{"formula": "Ga₄SnSb₂Te", "sg": "No. 121", "case": "at 600 K", "xc": "r2SCAN+rVV10", "κL,a [W m-1 K-1]": 6.6, "phonon thermal conductivity along b [W m-1 K-1]": 6.6, "κ_lat (c axis) [W m-1 K-1]": 6.0}
{"formula": "AuInSe2", "sg": "I-42m", "case": "(103) surface, ending in Se over In, from the bulk band edges", "xc": "r2SCAN+rVV10", "surface ionisation energy [eV]": 6.03}
{"formula": "LaMg3P3", "sg": "P63/mmc", "xc": "r2SCAN", "11 component of the elastic stiffness tensor in Voigt notation [GPa]": 127, "12 component of the elastic stiffness tensor in Voigt notation [GPa]": 46.0, "13 component of the elastic stiffness tensor in Voigt notation [GPa]": 31.4, "33 component of the elastic stiffness tensor in Voigt notation [GPa]": 113, "44 component of the elastic stiffness tensor in Voigt notation [GPa]": 36.6}
{"formula": "Zr₆WPt", "sg": "No. 139", "case": "-2.4% uniaxial strain along [110], other dimensions held", "xc": "r2SCAN", "density of electronic states g(E) within roughly 0.2 eV on either side of the Fermi level [states/eV per atom]": 0.989, "total energy per atom referenced to zero strain [meV atom⁻¹]": 7.766, "uniaxial normal stress (compression negative) [GPa]": -5.248}
{"formula": "RbAs4O6I", "sg": "P6/mmm", "xc": "r2SCAN+rVV10 shifted to the HSE06 gap", "index of refraction at 589 nm for light polarized perpendicular to the c-axis": 2.17, "refractive index nc at 589 nm": 1.99}
{"formula": "Sr₂Ir₃AuGa₄", "sg": "No. 115", "xc": "r2SCAN", "hyperbolic window width [eV]": 0.00, "absorptive part ε2 of the interband dielectric function averaged from 800 to 2500 nm": 45}
{"formula": "AgBiP2S6", "sg": "P-1", "xc": "r2SCAN shifted to the HSE06 gap with spin–orbit coupling", "589 nm refractive index along an indicatrix axis inclined at 39° to b": 3.19, "n(589 nm) at 20° from the a axis": 3.36, "index of refraction at 589 nm for light polarized 42° from the c-axis": 3.41}
{"formula": "PrBr₃", "sg": "No. 63", "xc": "rev-vdW-DF2", "maximum atom-resolved spin moment [Bohr magnetons]": 1.941}
{"formula": "Ca₅AsN₅", "sg": "No. 57", "xc": "r2SCAN", "electron mass parallel to the b-axis [m₀]": 0.37, "conduction-band effective mass along c [m₀]": 0.44, "electron effective mass along [100] [m₀]": 0.50}
{"formula": "KSn₂I₅", "sg": "No. 140", "xc": "r2SCAN+rVV10 shifted to the HSE06 gap", "calculated onset–gap separation (E_onset − E_gap) [eV]": 0.42, "threshold energy for direct absorption of 10 per micrometer [eV]": 3.21, "589 nm absorption coefficient due to k-conserving transitions [per μm]": 0.0093, "maximum theoretical PV efficiency for a 0.5-micrometer-thick absorber (direct absorption only) [%]": 11.9}
{"formula": "Ba₃Al₃P₅", "sg": "No. 167", "case": "hole carriers", "xc": "r2SCAN with spin–orbit coupling", "600 K Seebeck coefficient when doped to 1e+18 carriers per cubic centimeter [μV K⁻¹]": 662, "600 K Seebeck coefficient when doped to 1e+19 carriers per cubic centimeter [μV K⁻¹]": 463, "600 K Seebeck coefficient when doped to 1e+20 carriers per cubic centimeter [μV K⁻¹]": 264, "600 K Seebeck coefficient when doped to 1e+21 carriers per cubic centimeter [μV K⁻¹]": 59}
{"formula": "Ca₂Ni₄PtAs₃", "sg": "No. 115", "xc": "r2SCAN", "average QTAIM charge of Ca [e]": 1.41, "average QTAIM charge of Ni [e]": -0.07, "average QTAIM charge of Pt [e]": -0.81, "average QTAIM charge of As [e]": -0.58}
{"formula": "In6Ga2P3As5", "sg": "P1", "case": "neutral P vacancy (next to 2 Ga and 2 In), 32-atom cell, from the pure elements", "xc": "BEEF-vdW", "remark": "doubtful: it includes the strain energy of another functional's geometry", "formation enthalpy [eV]": 2.11}
{"formula": "Mn2VGa", "sg": "P4/mmm", "xc": "r2SCAN", "magnetization [T]": 0.91, "spin polarisation P(EF) [%]": 12, "experiment": "Mn2VGa (Fm-3m): net moment = 0.47 μB/atom (at 5 K, on a polycrystal)"}
{"formula": "Mg₃Ni₂₀P₆", "sg": "No. 225", "xc": "r2SCAN", "phonon free energy Fph(50 K) [meV atom⁻¹]": 43, "phonon free energy Fph(100 K) [meV atom⁻¹]": 41, "phonon free energy Fph(200 K) [meV atom⁻¹]": 28, "phonon free energy Fph(298 K) [meV atom⁻¹]": 5, "phonon free energy Fph(600 K) [meV atom⁻¹]": -106, "phonon free energy Fph(1000 K) [meV atom⁻¹]": -311}
{"formula": "OsBr₄", "sg": "No. 61", "xc": "r2SCAN+rVV10", "dNN(Os–Br) [Å]": 2.38}
{"formula": "NaSbBr₄", "sg": "No. 15", "xc": "r2SCAN+rVV10 shifted to the HSE06 gap", "refractive index at 589 nm for light polarized along b": 2.19, "refractive index na at 589 nm": 2.24, "refractive index n for 589 nm light polarised normal to (001)": 2.32}
{"formula": "NiAu₄Ag", "sg": "No. 123", "xc": "EAM (force field)", "K0 [GPa]": 145}
{"formula": "ZrAgZn2", "sg": "Cmcm", "xc": "r2SCAN", "ρλ along the worst axis [×10⁻¹⁶ Ω m²]": 15.8}
{"formula": "MgS", "sg": "No. 160", "xc": "DD-r2SCANH", "calculated E_gap [eV]": 5.66}
{"formula": "Rb₂HgZn₂Se₄", "sg": "No. 12", "xc": "r2SCAN+rVV10", "rubidium electric field gradient (Vzz) [×10²¹ V/m²]": 2.19, "EFG asymmetry parameter η at the Rb site": 0.62, "magnitude of e²qQ/h at the Rb site [MHz]": 7.05, "highest zero-field quadrupole resonance frequency of the Rb nuclei [MHz]": 3.74, "zinc electric field gradient (Vzz) [×10²¹ V/m²]": -2.62, "EFG asymmetry parameter η at the Zn site": 0.93}
{"formula": "Zr₃O₃N₂", "sg": "No. 8", "case": "at 600 K", "xc": "r2SCAN", "cutoff frequency for 50% of the phonon heat transport in 100 nm grains [cm^-1]": 86, "cutoff frequency for 90% of the phonon heat transport in 100 nm grains [cm^-1]": 270}
{"formula": "orthorhombic GeS₂", "case": "Cl(S), site 16b at 0.09 0.27 0.41", "xc": "r2SCAN+rVV10 with HSE06 band edges", "300 K emission peak width (FWHM) for capture of a VBM hole by the 0 charge state [eV]": 0.54}
{"formula": "C₃H₉ISn", "sg": "No. 11", "xc": "rVV10", "lowest zone-centre optic mode frequency (negative when imaginary) [cm^-1]": -32.77}
{"formula": "Al₂ZrO₅", "sg": "No. 63", "case": "+0.5% biaxial strain in the (001) plane", "xc": "PBEsol", "static dielectric constant": 27.6}
{"formula": "LiPtBr₄", "sg": "No. 14", "xc": "r2SCAN+rVV10", "b-axis hole mass mh,b [m₀]": 4.7, "hole effective mass along a direction 12° from [101̄] [m₀]": 15, "hole effective mass along a direction 22° from [101] [m₀]": 39}
{"formula": "Rb₂Co₃Se₄", "sg": "No. 69", "xc": "HSE06", "calculated lowest direct bandgap [eV]": 2.38}
{"formula": "bixbyite In₂O₃", "sg": "No. 206", "case": "F(O)-Zr(In) complex", "xc": "r2SCAN", "lowest obtained energy ΔE_min at 4.78 Å defect spacing and charge +2, measured from the closest-pair configuration [eV]": -0.18, "lowest obtained energy ΔE_min at 4.98 Å defect spacing and charge +2, measured from the closest-pair configuration [eV]": -0.19}
{"formula": "Bi₂Ti₂O₇", "sg": "No. 227", "case": "mobile electrons", "xc": "r2SCAN with spin–orbit coupling", "maximum power factor divided by relaxation time at 300 K [×10¹⁰ W/(m K² s)]": 18, "maximum power factor divided by relaxation time at 600 K [×10¹⁰ W/(m K² s)]": 27, "maximum power factor divided by relaxation time at 900 K [×10¹⁰ W/(m K² s)]": 31}
{"formula": "Y₆SeS₅", "sg": "No. 12", "xc": "r2SCAN", "44 component of the elastic stiffness tensor in Voigt notation [GPa]": 75.2, "55 component of the elastic stiffness tensor in Voigt notation [GPa]": 75.1, "66 component of the elastic stiffness tensor in Voigt notation [GPa]": 49.5, "15 component of the elastic stiffness tensor in Voigt notation [GPa]": -35.0, "25 component of the elastic stiffness tensor in Voigt notation [GPa]": 35.1, "35 component of the elastic stiffness tensor in Voigt notation [GPa]": 0.2}
{"formula": "Fe4CoSi", "sg": "P4/mmm", "xc": "PBEsol+DMFT", "max. long-lived d moment (PM state) [Bohr magnetons]": 2.402, "largest unscreened (instantaneous) d-shell local moment [Bohr magnetons]": 2.674}
{"formula": "MnZrF₆", "sg": "No. 148", "xc": "r2SCAN+U", "one-dimensional r.m.s. amplitude of vibration of manganese atoms at 298 K [Å]": 0.102, "one-dimensional r.m.s. amplitude of vibration of zirconium atoms at 298 K [Å]": 0.096, "one-dimensional r.m.s. amplitude of vibration of fluorine atoms at 298 K [Å]": 0.157}